DFT results

Crystal	Symmetry	System	Theory	Remark	Result	measured
vacancy-ordered double perovskite K2HfCl6	-	-	HSEsol	-	formation energy -2.13 eV per atom	formation enthalpy -1957 kJ/mol (298 K)
ReTc5Sn2As12	Cmc21, no. 36	gap: HSE06, wavelength: 2000, thickness: 500	r2SCAN+rVV10 with independent particles and HSE06's gap, where absorption reaches 1 per μm	by direct transitions alone, 0.22 eV above the indirect gap	photon energy at which absorption reaches 1 per μm 1.28 eV	-
ScPd2Ga	Fm-3m	-	DFT (LDA)	-	lowest optical phonon at the zone centre (negative if imaginary) 101.0 cm⁻¹	-
half-Heusler HfNiSi	-	external pressure of 8 GPa	PET-OMat-S (machine-learned potential)	-	lowest optical phonon at the zone centre (negative if imaginary) 259.2 cm⁻¹; mean lattice thermal conductivity at 300 K 44.07 W/(m K); mean lattice thermal conductivity at 300 K with a single isotope of each element 44.94 W/(m K)	-
Pb3Bi2Te6	R-3m, no. 166	-	r2SCAN+rVV10	-	density 7.90 g/cm³; energy above competing phases 4 meV/atom; cohesive energy 3.06 eV/atom	-
ordered InSb0.75P0.25	P-43m, no. 215	-	PET-OMAD-S (machine-learned potential)	-	shear modulus (Hill average) 19.69 GPa; Young's modulus (Hill average) 51.86 GPa; highest zone-centre vibration of the computed cell 277.3 cm⁻¹; energy of mixing from InP and InSb in the F-43m structure 28.14 meV/atom; Poisson's ratio (Hill average) 0.317; Vickers hardness (empirical estimate) 2.973 GPa	-
CsPa2S6	P4/mmm, no. 123	-	r2SCAN+rVV10	-	theoretical band gap 0.00 eV	-
Zr2PdPtSi4	Pm, no. 6	(1,1) superlattice	DFT-PBEsol	-	volume 15.4 Å³ per atom	-
K2Ac3Te4	P-3m1, no. 164	-	DFT (r2SCAN)	-	density 5.28 g/cm³; energy above competing phases 25 meV/atom; cohesive energy 3.93 eV/atom; states at Fermi level 0.45 per eV per atom	-
RhTeCl	C2/m	-	r2SCAN+rVV10	-	formation energy -0.71 eV per atom	-
BaVMnH6	Ima2, no. 46	-	DFT (r2SCAN)	-	theoretical least direct gap 0.60 eV	-
VMoSi	F-43m, no. 216	fixed VCoSi cell	PBE+rVV10L	-	net magnetic moment 0.34 μB per atom	-
TiIrNiAl	P4mm, no. 99	-	DFT-PBEsol	-	lowest optical phonon at the zone centre (negative if imaginary) 121.4 cm⁻¹	-
TiV2MoC4	P3m1, no. 156	-	DFT (r2SCAN)	-	volume 9.5 Å³ per atom	-
VSbO4	I41/amd, no. 141	-	r2SCAN+rVV10	-	volume 13.4 Å³ per atom	-
SnCuO2	-	ultrathin sheet, uniaxial strain of +1.6% parallel to the shortest primitive vector	DFT-PBE	-	theoretical band gap 0.00 eV	-
Fr2MgH4	C2/m, no. 12	-	DD-r2SCANH with spin-orbit coupling	-	excess of the least direct gap over the band gap by DD-r2SCANH 0.01 eV	-
HfTaC2	P-3m1, no. 164	-	DFT (LDA)	doubtful: it includes the strain energy of another functional's geometry	formation energy -0.43 eV per atom	-
PtCu3H	Pm-3m, no. 221	-	DFT (r2SCAN)	-	volume 10.4 Å³ per atom	-
BaBeSiO4	P63, no. 173	-	DFT (r2SCAN)	-	density 4.36 g/cm³; energy above competing phases -15 meV/atom; cohesive energy 6.31 eV/atom	-
GaHfTe	P4/nmm, no. 129	-	DFT-PBE	-	density 9.59 g/cm³; energy above competing phases 85 meV/atom; cohesive energy 4.37 eV/atom; states at Fermi level 0.48 per eV per atom	-
antifluorite K2Se	Fm-3m	-	DFT-PBE	-	volume 38.7 Å³ per atom	volume 37.69 Å³/atom (diffraction)
TaVO5	P4/n	-	DFT (r2SCAN)	-	bulk modulus 53 GPa	-
KMn3O6	P2/m, no. 10	-	DFT (r2SCAN)	-	largest atomic moment 3.18 μB; magnetisation 0.00 T; lead of parallel spins over the best other order -12 meV per magnetic atom	-